When HfO4Ti (P2/c) is calculated with PET-OMAD, quasi-harmonic to first order, at constant pressure (on a structure that the potential relaxed and DFT didn't), the heat capacity at constant pressure at 300 K by a learned potential is 114.0 J/(mol K).

When rock-salt RbBr (Fm-3m) is calculated with PBE, the mean linear thermal expansion coefficient at 300 K is 43.62 10⁻⁶/K, the mean Grüneisen parameter at 300 K is 1.637, the heat capacity at constant pressure at 300 K is 52.64 J/(mol K) and the entropy at 298.15 K is 111.60 J/(mol K). Measurements on RbBr (Fm-3m) find a linear thermal expansion coefficient of 37.7 10⁻⁶/K (300 K), a Grüneisen parameter of 1.45 (rock-salt, single crystal, 270 K, from measured expansion, with interpolated compressibility), a heat capacity of 53 J/(mol K) (298 K) and a standard entropy of 25.88 cal/(mol K) (298 K).

We ran PET-OMAD-S (machine-learned potential) on CsRbH2 (P4/mmm) (remark: doubtful) and found that its mean linear thermal expansion coefficient at 300 K is 23.16 10⁻⁶/K, its mean Grüneisen parameter at 300 K is 0.717, its heat capacity at constant pressure at 300 K is 80.64 J/(mol K) and its entropy at 298.15 K is 141.20 J/(mol K).

We ran PBEsol on C4NbZr3 (Pm-3m) and found that its mean linear thermal expansion coefficient at 300 K is 6.136 10⁻⁶/K, its mean Grüneisen parameter at 300 K is 1.843, its heat capacity at constant pressure at 300 K is 152.72 J/(mol K) and its entropy at 298.15 K is 136.40 J/(mol K).

When epsilon-HfH2 (I4/mmm) is calculated with PBE, the lowest optical phonon at the zone centre (negative if imaginary) is 1033 cm⁻¹, the mean linear thermal expansion coefficient at 300 K is 5.999 10⁻⁶/K, the mean Grüneisen parameter at 300 K is 1.378, the heat capacity at constant pressure at 300 K is 30.27 J/(mol K) and the entropy at 298.15 K is 41.73 J/(mol K).

When Ga2Ta (P6/mmm) is calculated with PBEsol, the lowest optical phonon at the zone centre (negative if imaginary) is 84.48 cm⁻¹, the mean linear thermal expansion coefficient at 300 K is 12.39 10⁻⁶/K, the thermal expansion coefficient across the c axis at 300 K is 10.15 10⁻⁶/K, the thermal expansion coefficient along the c axis at 300 K is 16.88 10⁻⁶/K, the mean Grüneisen parameter at 300 K is 2.131 and the heat capacity at constant pressure at 300 K is 74.52 J/(mol K).

We ran PET-OMAD-S (machine-learned potential) on Cu2S2Tl (I4/mmm) and found that its lowest optical phonon at the zone centre (negative if imaginary) is 34.41 cm⁻¹, its mean linear thermal expansion coefficient at 300 K is 25.11 10⁻⁶/K, its mean Grüneisen parameter at 300 K is 1.659, its heat capacity at constant pressure at 300 K is 122.80 J/(mol K) and its entropy at 298.15 K is 202.60 J/(mol K).

We ran PET-OMAD-S (machine-learned potential) on smithsonite (ZnCO3) (R-3c) and found that its mean linear thermal expansion coefficient at 300 K is 9.792 10⁻⁶/K, its mean Grüneisen parameter at 300 K is 1.282, its heat capacity at constant pressure at 300 K is 80.00 J/(mol K) and its entropy at 298.15 K is 81.50 J/(mol K). Experimentally, it has a linear thermal expansion coefficient of 23.51 10⁻⁶/K (calcite type, along c, 298 K), a heat capacity of 79.7 J/(mol K) (298 K) and a standard entropy of 82.4 J/(mol K) (298.15 K).

When Ag4InPdZn4 (P4mm) is calculated with PBEsol, quasi-harmonic to first order, at constant pressure, with the electrons' part, if any, the heat capacity at constant pressure at 300 K by PBEsol is 258 J/(mol K).

We ran PET-OMAD-S (machine-learned potential) on D022 NbPd3 (I4/mmm) and found that its entropy at 298.15 K is 136.88 J/(mol K).

We ran r2SCAN, harmonic on BrCsI (I4/mmm) and found that its ratio of the lowest phonon gap's upper edge to its lower (1 if there is no gap) by r2SCAN is 1.32, its zero-point energy by r2SCAN is 11.5 meV per atom and its vibrational entropy at 298 K by r2SCAN is 177.9 J/(mol K).

When Al3RhRu2 (P-3m1) is calculated with PBEsol, the mean linear thermal expansion coefficient at 300 K is 7.833 10⁻⁶/K, the mean Grüneisen parameter at 300 K is 1.808, the heat capacity at constant pressure at 300 K is 136.38 J/(mol K) and the entropy at 298.15 K is 149.52 J/(mol K).

We ran PBE on AlB2-type ZrB2 (P6/mmm) and found that its entropy at 298.15 K is 36.42 J/(mol K). Experimentally, it has a standard entropy of 35.9 J/(mol K) (298 K).

When Ga2AlP2Sb (P3m1) is calculated with PBEsol, the lowest optical phonon at the zone centre (negative if imaginary) is 50.62 cm⁻¹, the mean linear thermal expansion coefficient at 300 K is 4.391 10⁻⁶/K, the thermal expansion coefficient across the c axis at 300 K is 4.305 10⁻⁶/K, the thermal expansion coefficient along the c axis at 300 K is 4.563 10⁻⁶/K, the mean Grüneisen parameter at 300 K is 0.573 and the heat capacity at constant pressure at 300 K is 134.04 J/(mol K).

When PtSi39 (I-4) (element: Pt) is calculated with PET-MAD, harmonic, at constant volume, on a structure that the potential relaxed and DFT didn't, the harmonic heat capacity at 298 K by a learned potential is 804 J/(mol K).

When S3Sr4Te (Pm-3m) is calculated with LDA, the mean electronic relative permittivity is 5.412, the mean linear thermal expansion coefficient at 300 K is 14.44 10⁻⁶/K, the mean Grüneisen parameter at 300 K is 1.580, the heat capacity at constant pressure at 300 K is 195.28 J/(mol K), the entropy at 298.15 K is 298.48 J/(mol K) and the long-wavelength refractive index (mean over directions) is 2.326.

We ran PET-MAD, anharmonic (SCPH), at 300 K, on a structure that the potential relaxed and DFT didn't on Ca4Cu3In2P5 (P-6m2) (temperature: 300) and found that its volume at 300 K by SCPH in a learned potential is 20.88 Å³ per atom and its vibrational entropy at 300 K by SCPH in a learned potential is 431 J/(mol K).

We ran PBEsol, harmonic on Mo2RbS3W (Pm) and found that its ratio of the lowest phonon gap's upper edge to its lower (1 if there is no gap) by PBEsol is 1.04, its zero-point energy by PBEsol is 38.2 meV per atom and its vibrational entropy at 298 K by PBEsol is 211.4 J/(mol K).

We ran a learned potential, quasi-harmonic to first order, at constant pressure, on a structure that the potential relaxed and DFT didn't on BKMgS3 (P2_13) and found that its heat capacity at constant pressure at 300 K by a learned potential is 128.4 J/(mol K).

When NTa (P6_3/mmc) is calculated with PET-OMAD-S (machine-learned potential), the entropy at 298.15 K is 38.80 J/(mol K). As measured, NTa (phase not stated) has a standard entropy of 41.8 J/(mol K) (single crystal, 298 K).

When BaO6Rh3 (Cmcm) is calculated with PBEsol, quasi-harmonic to first order, at constant pressure, the heat capacity at constant pressure at 300 K by PBEsol is 196 J/(mol K).

When B2Mo2Os (Pnnm) is calculated with PBEsol, quasi-harmonic to first order, at constant pressure, with the electrons' part, if any, the heat capacity at constant pressure at 300 K by PBEsol is 101.5 J/(mol K).

We ran PET-OMAD-S (machine-learned potential) on Ag4CdMg3 (Im-3m) and found that its mean linear thermal expansion coefficient at 300 K is 23.01 10⁻⁶/K, its mean Grüneisen parameter at 300 K is 2.257, its heat capacity at constant pressure at 300 K is 199.68 J/(mol K) and its entropy at 298.15 K is 316.56 J/(mol K).

When GeO4Sn (I4_1md) is calculated with PET-OMAD-S (machine-learned potential), the mean linear thermal expansion coefficient at 300 K is 5.808 10⁻⁶/K, the mean Grüneisen parameter at 300 K is 1.186, the heat capacity at constant pressure at 300 K is 110.52 J/(mol K) and the entropy at 298.15 K is 100.98 J/(mol K).

We ran PET-OMAD-S (machine-learned potential) on Cu2AlGaSe4 (I-4) and found that its mean linear thermal expansion coefficient at 300 K is 7.217 10⁻⁶/K, its mean Grüneisen parameter at 300 K is 0.819, its heat capacity at constant pressure at 300 K is 187.60 J/(mol K) and its entropy at 298.15 K is 284.56 J/(mol K).

We ran PET-OMAD-S (machine-learned potential) on inverse perovskite CInSc3 and found that its mean linear thermal expansion coefficient at 300 K is 7.679 10⁻⁶/K, its mean Grüneisen parameter at 300 K is 1.154, its heat capacity at constant pressure at 300 K is 109.95 J/(mol K) and its entropy at 298.15 K is 133.05 J/(mol K).

We ran PBEsol on AlMoRu2 (Fm-3m) and found that its lowest optical phonon at the zone centre (negative if imaginary) is 150.7 cm⁻¹, its mean linear thermal expansion coefficient at 300 K is 7.901 10⁻⁶/K, its mean Grüneisen parameter at 300 K is 2.249, its heat capacity at constant pressure at 300 K is 95.28 J/(mol K) and its entropy at 298.15 K is 118.20 J/(mol K).

We ran PET-OMat, quasi-harmonic to first order, at constant pressure (on a structure that the potential relaxed and DFT didn't) on CaIrSi3 (I4mm) and found that its heat capacity at constant pressure at 300 K by a learned potential is 114.0 J/(mol K).

We ran a learned potential, harmonic, on a structure that the potential relaxed and DFT didn't on AgAlBe2S4 (R3m) and found that its ratio of the lowest phonon gap's upper edge to its lower (1 if there is no gap) by a learned potential is 1, its zero-point energy by a learned potential is 59.0 meV per atom and its vibrational entropy at 298 K by a learned potential is 189.6 J/(mol K).

We ran PBEsol on hexagonal close-packed Re and found that its lowest optical phonon at the zone centre (negative if imaginary) is 83.27 cm⁻¹, its mean linear thermal expansion coefficient at 300 K is 5.524 10⁻⁶/K, its thermal expansion coefficient across the c axis at 300 K is 5.834 10⁻⁶/K, its thermal expansion coefficient along the c axis at 300 K is 4.902 10⁻⁶/K, its mean Grüneisen parameter at 300 K is 2.377 and its heat capacity at constant pressure at 300 K is 24.83 J/(mol K). In experiments on it, the linear thermal expansion coefficient is 6.8 10⁻⁶/K (hcp), the linear thermal expansion coefficient is 6.7 10⁻⁶/K (hcp (A3), in the basal plane, 293 to 773 K), the linear thermal expansion coefficient is 6.25 10⁻⁶/K (along c, 293 to 1200 K), the Grüneisen parameter is 2.44 and the heat capacity is 25 J/(mol K) (298 K).

We ran PBEsol, harmonic on rutile MnO2 and found that its most imaginary phonon (negative, or 0 if there is none) by PBEsol is 0 cm⁻¹, its top of the phonon spectrum by PBEsol is 771 cm⁻¹, its mean phonon frequency by PBEsol is 425 cm⁻¹, its ratio of the lowest phonon gap's upper edge to its lower (1 if there is no gap) by PBEsol is 1.06, its zero-point energy by PBEsol is 78.9 meV per atom and its vibrational entropy at 298 K by PBEsol is 41.4 J/(mol K). In experiments on it, the standard entropy is 53.1 J/(mol K) (298.15 K, evaluated compilation).

When Lu (P6_3/mmc) is calculated with PBEsol, the lowest optical phonon at the zone centre (negative if imaginary) is 72.34 cm⁻¹, the mean linear thermal expansion coefficient at 300 K is 8.824 10⁻⁶/K, the thermal expansion coefficient across the c axis at 300 K is 5.758 10⁻⁶/K, the thermal expansion coefficient along the c axis at 300 K is 14.96 10⁻⁶/K, the mean Grüneisen parameter at 300 K is 0.861 and the heat capacity at constant pressure at 300 K is 25.86 J/(mol K). When Lu (P63/mmc) is measured, the linear thermal expansion coefficient is 9.9 10⁻⁶/K (hcp, 297 K, polycrystal average), the linear thermal expansion coefficient is 4.8 10⁻⁶/K (in the basal plane, 295 K, CRC Handbook rare-earth table), the linear thermal expansion coefficient is 20 10⁻⁶/K (A3 (hP2), single crystal, along c, 297 K), the Grüneisen parameter is 1.15 (hcp) and the heat capacity is 27.1 J/(mol K) (hcp, 293 K).